DFT results

crystal	symmetry	theory	remark	bulk modulus B [GPa]	experiment
LuNiPb	No. 189	DFT-r2SCAN	-	98	-
Cu2MgSn3S8	R-3m	DFT-r2SCAN	-	72	-
CuB2S4O16	No. 2	DFT-r2SCAN	-	31	-
Mg12ZnGa3	No. 123	DFT-r2SCAN	-	47	-
AgLa2Y	No. 99	MACE-MPA-0 (machine-learned potential)	-	34	-
Sc3TiNi8	R3m	DFT-r2SCAN	-	166	-
ScZr2Ir2	No. 63	DFT-r2SCAN	-	157	-
ordered Ba0.8Sr0.2Te	No. 139	r²SCAN+rVV10	-	33	-
Hf3Au2N2	R-3m	DFT-r2SCAN	-	186	-
AgTi2(PO4)3	No. 167	DFT-r2SCAN	-	139	-
Li7MgSi8O7N9	No. 1	r²SCAN+rVV10	-	121	-
VMoO5	Cm	r²SCAN+U	-	87	-
TaSi4C5	No. 156	MACE-MPA-0 (machine-learned potential)	-	198	-
Ni	Fm-3m	DFT-PBEsol	doubtful	227	bulk modulus = 187.6 GPa (0 K)
Co5Pt2	No. 12	DFT-r2SCAN	-	218	-
LaPdSbO6	No. 149	DFT-r2SCAN	-	147	-
Nb2Ru3Ir3	No. 47	DFT-r2SCAN	-	314	-
MoFe2B4	No. 71	DFT-r2SCAN	-	261	-
BeHg6Se5Te2	No. 160	SevenNet-l3i5 (machine-learned potential)	-	42	-
ordered SrMg0.5Zn1.5Pt2	No. 115	DFT-r2SCAN	-	94	-
Sc3RhGaAl2Sn2	No. 38	DFT-r2SCAN	-	93	-
C2H2N6	No. 14	r²SCAN+rVV10	-	27	-
Ba2TiSe5	No. 14	r²SCAN+rVV10	-	39	-
HfFeSi	No. 129	MACE-MPA-0 (machine-learned potential)	-	151	-